First-principles data

At the DFT-HSE06 level, K3Sn2GeSb3 (P3m1) shows a calculated bandgap of 0.54 eV.
According to GW (G₀W₀@PBE), NiSi3P4 (I-42m) has a calculated bandgap of 0.50 eV.
According to WC, monoclinic hafnia ((100) biaxial strain, ε = +3%) has a calculated bandgap of 3.84 eV. Experiment gives unstrained HfO2 (P21/c) a band gap of 5.9 eV.
According to DFT-HSE06, HgCdBeP3N7 (R3m) has a calculated bandgap of 0.00 eV.
According to DFT-HSE06, ordered AlAs0.5Sb0.5 (P-4m2) (uniaxial [001] strain of +2.4%) has a calculated bandgap of 1.41 eV.
At the RPBE level, K3Ag (Pm-3m) shows a calculated bandgap of 0.00 eV.
At the DFT-PBEsol level, CsNdRu4As4 (P4/mmm) (remark: 4f levels left out) shows a calculated bandgap of 0.00 eV.
According to DFT-HSE06, Na2Bi2Al3F17 (C2/m) has a calculated bandgap of 5.30 eV.
According to DFT-PBE, reidite (ZrSiO4) (I41/a) has a calculated bandgap of 4.19 eV. Experiment gives ZrSiO4 (body-centred tetragonal, I41/amd) a band gap of 6.5 eV (approximate).
At the PW91 level, WSi3C4 (P3m1) shows a calculated bandgap of 0.00 eV.
According to r²SCAN+rVV10, SrAuP (P63/mmc) has a calculated bandgap of 0.00 eV.
According to DFT-HSE06, Li6NI2Br (I4/m) has a calculated bandgap of 3.54 eV.
At the DFT-HSE06 level, K2Ag(CN)2 (P-1) shows a calculated bandgap of 3.09 eV.
According to DFT-HSE06, CsCuSe (Cmcm) has a calculated bandgap of 2.60 eV.
According to DFT-HSE06, Hg3SeS2 (C2) has a calculated bandgap of 1.93 eV.
According to DFT-r2SCAN, Ca2Ni3Ru3B4 (Cmmm) has a calculated bandgap of 0.00 eV.